## lithium yttrium oxide LiYO$_2$ (space group P4/nmm, tetragonal)
r²SCAN+D3(BJ) results
ΔH$_f$: -3.14 eV atom⁻¹

## CrSnO2 (space group P63/mmc)
TASK results
N(E) within ~0.2 eV of E$_F$: 0.096 states/eV per atom
spin polarisation of the electronic states near the Fermi level: 7.63 %
maximum local spin moment: 3.149 μ_B

## KGdTeSe (space group R3m, rhombohedral)
r²SCAN+rVV10 results
density of states effective mass for electrons: 1.2 mₑ
conduction band effective density of states N$_c$ at 300 K: 3.2e+19 cm^-3
CB1–CB2 separation within the CBM spin channel: 0.21 eV
m$_h$*: 0.71 mₑ
hole density-of-states effective mass: 1.3 mₑ
valence band effective density of states N$_v$ at 300 K: 3.8e+19 cm^-3

## hafnium tungsten nitride HfWN$_2$ (space group P-6m2, hexagonal)
vdW-DF3-opt1 results
remark: doubtful: it includes the strain energy of another functional's geometry
ΔH$_f$: -1.00 eV atom⁻¹

## germanium monosulfide (space group P4/nmm, tetragonal), (103) facet, terminated by S over Ge, from the bulk band edges
HSE06 hybrid DFT results
surface IP: 4.82 eV
expt.: GeS (orthorhombic layered, Pnma): surface ionisation energy 5.74 eV (XPS)

## TlCuAsO$_4$ (space group C2/c, monoclinic), temp. 300 K
r2SCAN meta-GGA results
median v$_g$ of heat-carrying phonons along the κ$_{max}$ direction: 1.2 km/s
median lifetime of phonons carrying heat along the best-conducting direction: 1.5 ps

## C$_{24}$H$_{18}$NPS (space group P-1, triclinic), P = 1 GPa
r²SCAN+D3(BJ) results
volume per atom: 9.5 Å3/atom
expt.: C24H18NPS (P-1) at ambient pressure: volume 10.67 Å³/atom (293 K, diffraction)

## CuNi5S8 (space group F-43m)
r2SCAN meta-GGA results
R at λ = 450 nm: 49 %
R at λ = 550 nm: 49 %
R at λ = 633 nm: 54 %
R at λ = 650 nm: 55 %

## tungsten molybdenum silicide WMoSi$_4$ (space group P4/mmm, tetragonal)
r2SCAN meta-GGA results
imaginary part of the dielectric constant due to interband transitions at 3 eV: 25
imaginary part of the dielectric constant due to interband transitions at 5 eV: 24

## intermetallic LaPtAu (space group Pmma, orthorhombic)
r2SCAN meta-GGA results
nearest-neighbour Pt–Pt distance: 2.73 Å
minimum Pt–Au interatomic distance: 2.83 Å
minimum La–Pt interatomic distance: 2.94 Å

## monoclinic CsEuAsS₃ (space group P2₁/c)
r²SCAN+rVV10 and HSE06 results
high-frequency relative permittivity: 4.60
ionic dielectric constant: 5.64
index of refraction (n): 2.15
birefringence: 0.103
reflectance in the transparent region below the gap: 0.133
electronic polarizability volume: 21.7 Å³ per formula unit

## half-Heusler YNiSb
r2SCAN meta-GGA results
strongest infrared line wavenumber: 198 cm-1
highest infrared intensity among the vibrational modes: 289 km/mol
total intensity of the IR-active modes: 396 km/mol
maximum polar-mode LO frequency ω$_{LO}$: 210 cm-1

## calcium manganese oxide CaMn$_2$O$_4$ (space group Pbcm, orthorhombic)
optB86b-vdW results
remark: in its own antiferromagnetic order
total magnetic moment per atom: 0.00 μ_B/atom

## Ca$_4$DyO(BO$_3$)$_3$ (space group Cm, monoclinic)
r2SCAN meta-GGA results
stiffness matrix element C$_{11}$: 182 GPa
stiffness matrix element C$_{12}$: 71.3 GPa
stiffness matrix element C$_{13}$: 86.0 GPa
stiffness matrix element C$_{22}$: 186 GPa
stiffness matrix element C$_{23}$: 72.3 GPa
stiffness matrix element C$_{33}$: 170 GPa

## intermetallic Ti$_2$Pt$_2$In, thin film exposing the (100) face, slab thickness of about 7 Å, indexed in the ordered cell, Pt atoms nearest the surface replaced with Cu
r2SCAN meta-GGA results
calculated band gap: 0.00 eV

## Eu2GeB2O8 (space group Pbcn), (110) surface, ending in O (out of GeO2) over GeO (out of GeO2) and BO, from the bulk band edges
r2SCAN meta-GGA results
surface IP: 7.34 eV

## cesium rubidium plutonium fluoride Cs$_2$RbPu$_3$F$_{12}$ (space group R-3m, rhombohedral)
r²SCAN+U results
E$_{VBM}$ − E$_{VBM}$(opposite spin): 4.09 eV
opposite-spin conduction band edge above the CBM: 0.28 eV

## titanium platinum selenide TiPt$_2$Se$_6$ (space group P-3m1, trigonal), P = 4 GPa
rVV10 results
remark: without LO-TO splitting
ω$_{max}$(Γ): 280 cm-1

## Li₂In₂SiSe₆ (space group Cc), substitutional Sm on the In site, site 4a at 0.34 0.07 0.01, in the growth that favours it most
r²SCAN+rVV10 with HSE06 band edges results
formation energy with the Fermi level at midgap: 0.66 eV

## Na$_6$H$_5$Cl (space group C2/m, monoclinic)
r²SCAN shifted to the HSE06 gap results
optical absorption edge at 1 μm⁻¹ (direct transitions only): 5.31 eV
calculated absorption onset relative to the band gap: 0.18 eV
optical absorption edge at 10 μm⁻¹ (direct transitions only): 5.52 eV
absorption coefficient at 589 nm from direct transitions: 0.00 per μm
limiting efficiency of a 0.5-micrometre-thick solar cell based on the direct absorption spectrum: 0.0 %

## lanthanum platinum silver silicide La$_2$Pt$_3$AgSi$_4$ (space group P-4m2, tetragonal)
r2SCAN meta-GGA results
minimum Pt–Si interatomic distance: 2.45 Å
minimum Ag–Si interatomic distance: 2.56 Å
minimum La–Si interatomic distance: 3.25 Å

## intermetallic La$_6$Ru$_2$IrAu (space group R3, rhombohedral)
r2SCAN meta-GGA results
imaginary part of the dielectric constant due to interband transitions at 0.5 eV: 54
imaginary part of the dielectric constant due to interband transitions at 0.75 eV: 34
imaginary part of the dielectric constant due to interband transitions at 1 eV: 33
imaginary part of the dielectric constant due to interband transitions at 1.25 eV: 30
imaginary part of the dielectric constant due to interband transitions at 1.5 eV: 25
imaginary part of the dielectric constant due to interband transitions at 2 eV: 20

## intermetallic CoNiPt$_2$ (space group P4/mmm, tetragonal)
r2SCAN meta-GGA results
N(E$_F$) with SOC: 0.96 per eV per atom
cohesive energy with SOC: 5.00 eV atom⁻¹

## Fe2V3P6O24Te (space group P1)
r²SCAN+U results
total magnetic moment per atom: 0.00 μ_B/atom